DFT results

Crystal  Symmetry  Case  Method  Volume [A^3/atom]  measured
LiLa2CuO4  P4/mmm  -  r²SCAN  14.2  -
Al3GaN4  I-42m, No. 121  (100) in-plane biaxial strain of -4.5%  SevenNet-0+D3(BJ) (machine-learned potential)  10.2  -
YPt2B2C  I4/mmm  -  r²SCAN  12.8  -
O6Sr2WZn  C2/m, No. 12  -  HSEsol  12.2  O6Sr2WZn (Fm-3m): volume = 12.59 Å³/atom (diffraction)
B4Ni11Y3  P6/mmm, No. 191  -  r²SCAN  11.8  -
Mg4CdIn  P4/mmm  -  r²SCAN  22.2  -
SeZn  -  at a pressure of 2 GPa  AM05  21.8  SeZn (F-43m) at ambient pressure: volume = 22.76 Å³/atom (diffraction)
BaCdGeS4  I-4, No. 82  -  r²SCAN  26.9  -
BaCaAuBi  P4/nmm  -  r²SCAN  31.3  -
F4O2P2  Cc, No. 9  -  r²SCAN+D4  15.3  -
BBaHO2  P21/c, No. 14  -  r²SCAN  14.1  -
Lu  P63/mmc, No. 194  -2% strain applied along the [0001] axis  GGA-PBEsol  27.1  unstrained Lu (P63/mmc): volume = 29.50 Å³/atom (diffraction)
CsFeTe3Zn  Pmm2, No. 25  -  r²SCAN+rVV10  32.9  -
rutile GeO2  P42/mnm  -  GGA-PBE  9.7  volume = 9.20 Å³/atom (diffraction)
cubic BAs  F-43m  -  GFN1-xTB (tight binding)  13.1  volume = 13.63 Å³/atom (diffraction)
rocksalt SeY  Fm-3m, No. 225  -  GGA-PBEsol  23.1  volume = 23.76 Å³/atom (diffraction)
Be2UO5  R-3m  -  r²SCAN+rVV10  11.3  -
wurtzite SZn  P63mc, No. 186  -  SevenNet-0 (machine-learned potential)  20.3  volume = 19.81 Å³/atom (diffraction)
CuLaSe2  P21/c, No. 14  -  r²SCAN  23.4  volume = 23.06 Å³/atom (diffraction)
Ge3Pt2  P-3m1, No. 164  -  PET-OMAD-S (machine-learned potential)  17.5  -
InNa3O5Th  Cm, No. 8  -  r²SCAN  13.7  -
Hf2ZrS6  C2/m  -  r²SCAN  23.7  -
MnCrS2  Pmmn  -  r²SCAN  16.7  -
FTl  P213, No. 198  -  r²SCAN+rVV10  20.4  FTl (Pma2): volume = 21.63 Å³/atom (diffraction)
Cl4K2Mg  I4/mmm, No. 139  -  r²SCAN  27.0  -
BaRu2Sb2  I4/mmm, No. 139  -  r²SCAN  24.6  -
F3Sc  Pm-3m, No. 221  -  r²SCAN+rVV10  16.3  volume = 16.15 Å³/atom (300 K, diffraction)
F6PbRa2  Imm2, No. 44  -  HSE  20.5  -
AuSbTi6  Pm-3, No. 200  -  r²SCAN  17.0  -
Al3As4B  R3m, No. 160  -  PET-OMAD-S (machine-learned potential)  20.6  -
BaCdGe  P-6m2, No. 187  -  r²SCAN+rVV10  30.2  BaCdGe (P63/mmc): volume = 29.99 Å³/atom (diffraction)
ZrRuPtSi2  I-4m2  -  GGA-PBEsol  15.4  -